Calculations on SiB2N3 (Imm2) with DFT-r2SCAN yield a computed lowest direct bandgap of 4.08 eV.

With DFT-HSE06, we obtain for CsNaPdP2 (Cmcm) a computed lowest direct bandgap of 1.40 eV.

With DFT-PBE, we obtain for Pb5O4Te (P21/m) a computed lowest direct bandgap of 1.24 eV.

With DFT-HSE06, we obtain for KCuS (Pnma) a computed lowest direct bandgap of 3.00 eV.

Calculations on SrHfN2 (P4/nmm) with DFT-HSE06 yield a computed lowest direct bandgap of 2.65 eV, a volumetric mass density of 7.33 g cm⁻³ and a formation energy with respect to competing phases of -92 meV per atom.

With DFT-HSE06, we obtain for RbSnCl2F (Cm) a computed lowest direct bandgap of 5.05 eV.

Calculations on PtRhSeBr5 (P-1) with DFT-HSE06 yield a computed lowest direct bandgap of 1.79 eV.

With DFT-HSE06, we obtain for skippenite (Bi2TeSe2) (R-3m) a computed lowest direct bandgap of 1.20 eV. Measurements on Bi2TeSe2 (alloy, R-3m) find a band gap of 0.25 eV (ARPES at 10-80 K).

Calculations on AgSiAsTe (I212121) with DFT-HSE06 yield a computed lowest direct bandgap of 1.17 eV.

With DFT-HSE06, we obtain for SrZn2O3 (Cmc21) a computed lowest direct bandgap of 3.31 eV, a volumetric mass density of 5.16 g cm⁻³ and a formation energy with respect to competing phases of 7 meV per atom.

Calculations on In2TeSe2 (Cm) with DFT-HSE06 yield a computed lowest direct bandgap of 1.11 eV.

With DFT-HSE06, we obtain for LiLa2SbN4 (I-4) a computed lowest direct bandgap of 3.17 eV.

Calculations on Rh2O3 (R-3c) with DFT-r2SCAN yield a computed lowest direct bandgap of 1.20 eV. In experiments on Rh2O3 (III, Pbca), the band gap is 1.2 eV.

With DFT-HSE06, we obtain for SnP2S (Pmn21) a computed lowest direct bandgap of 0.50 eV.

Calculations on Cs4PdSn4 (P42/n) with DFT-PBE yield a computed lowest direct bandgap of 0.72 eV.

Calculations on AgFeCl6 (R3) with r2SCAN+U+rVV10 yield a computed lowest direct bandgap of 0.73 eV.

Calculations on Na2BeH4 (P21/m) with DFT-HSE06 yield a computed lowest direct bandgap of 6.00 eV.

With DFT-HSE06, we obtain for RbSbP2S6 (P21) a computed lowest direct bandgap of 3.33 eV.

Calculations on ScHO (P21/c) with DFT-HSE06 yield a computed lowest direct bandgap of 4.81 eV.

Calculations on La4Co2Fe2O11 (Pm) with DFT-r2SCAN yield a computed lowest direct bandgap of 1.16 eV.

Calculations on CaHfO3 (Cmcm) with DFT-HSE06 yield a computed lowest direct bandgap of 4.88 eV.

With DFT-HSE06, we obtain for LaHgO2F (Pnma) a computed lowest direct bandgap of 4.17 eV.

Calculations on MoMn2P12 (C2/c) with DFT-HSE06 yield a computed lowest direct bandgap of 1.17 eV.

With r2SCAN+rVV10, we obtain for AgAlGeSe4 (I-4) a computed lowest direct bandgap of 1.96 eV.